Computed values

PBEsol, quasi-harmonic to first order, at constant pressure gives orthorhombic AlGe3Si6 in No. 44 a Cp at 300 K (PBEsol) of 214 J/(mol K). PBEsol, harmonic predicts that Nb4SnB2S in P-6m2 has a top-to-bottom frequency ratio of the lowest-lying gap in the PBEsol phonon spectrum (1 when there is no gap) of 1.18, a PBEsol zero-point energy of 57.1 meV/atom, a vibrational entropy at 298 K (PBEsol) of 183.2 J/(mol K) and a harmonic Cv(298 K) from PBEsol of 161.6 J/(mol K). PBE gives cubic lithium sulfide (Li2S) an αV/3 (300 K) of 23.25 ppm/°C, a mode-averaged Grüneisen parameter at T = 300 K of 1.259, a heat capacity at 300 K under constant pressure of 64.77 J/(mol K) and a standard entropy at 298.15 K of 60.75 J/(mol K). In experiments on Li2S (Fm-3m), the standard entropy is 60.7 J/(mol K) (cubic, 298 K). PBEsol gives B2 rhodium aluminide (RhAl) in No. 221 an αV/3 (300 K) of 8.662 ppm/°C, a mode-averaged Grüneisen parameter at T = 300 K of 1.953, a heat capacity at 300 K under constant pressure of 45.46 J/(mol K) and a standard entropy at 298.15 K of 49.92 J/(mol K). PBEsol, harmonic, at constant volume predicts that tetragonal Au4Zr in No. 87 (element: Au) has a harmonic Cv(298 K) from PBEsol of 121.5 J/(mol K). PBEsol gives hexagonal Al2Ta in No. 191 a standard entropy at 298.15 K of 87.36 J/(mol K). PBEsol gives wurtzite BP in P63mc (at 8 GPa) a standard entropy at 298.15 K of 19.284 J/(mol K). Experiment gives BP (zincblende, F-43m) at ambient pressure a standard entropy of 26.8 J/(mol K) (298.15 K). PBEsol, quasi-harmonic to first order, at constant pressure, with the electrons' part, if any gives rock-salt terbium arsenide (TbAs) a Cp at 300 K (PBEsol) of 48.8 J/(mol K). PBEsol gives RuIr in P-6m2 a lowest q = 0 optical phonon frequency ν_opt (minus sign if imaginary) of 171.9 cm^-1, an αV/3 (300 K) of 5.866 ppm/°C, a CTE perpendicular to c at 300 K of 5.163 ppm/°C, a linear expansion coefficient α∥c at 300 K of 7.273 ppm/°C, a mode-averaged Grüneisen parameter at T = 300 K of 2.253 and a heat capacity at 300 K under constant pressure of 48.64 J/(mol K). PET-OMAD-S (machine-learned potential) predicts that rock-salt NaF in Fm-3m (at 6 GPa) has an αV/3 (300 K) of 21.75 ppm/°C, a mode-averaged Grüneisen parameter at T = 300 K of 1.496, a heat capacity at 300 K under constant pressure of 45.04 J/(mol K) and a standard entropy at 298.15 K of 45.26 J/(mol K). Experimentally, NaF (Fm-3m) at ambient pressure has a Grüneisen parameter of 1.51 (298 K), a heat capacity of 46.8 J/(mol K) (298 K) and a standard entropy of 51.46 J/(mol K) (298.15 K). Experimentally, NaF (NaCl type, Fm-3m) at ambient pressure has a linear thermal expansion coefficient of 36 10⁻⁶/K. PBEsol, quasi-harmonic to first order, at constant pressure, with the electrons' part, if any predicts that tetragonal CuGe2P2 in No. 141 has a Cp at 300 K (PBEsol) of 113.0 J/(mol K). self-consistent phonons (a learned potential corrected by r2SCAN+rVV10, on DFT's structure as the potential relaxed it when warm) predicts that trigonal IrKTe2 in No. 164 (temperature: 300) has a vibrational free energy at 300 K from SCPH with an r2SCAN-corrected potential of -39.4 meV/atom, a vibrational entropy at 300 K from SCPH with an r2SCAN-corrected machine-learning potential of 154.0 J/(mol K) and a SCPH stabilisation temperature with a machine-learned force field corrected to the r2SCAN level of 0.0 K.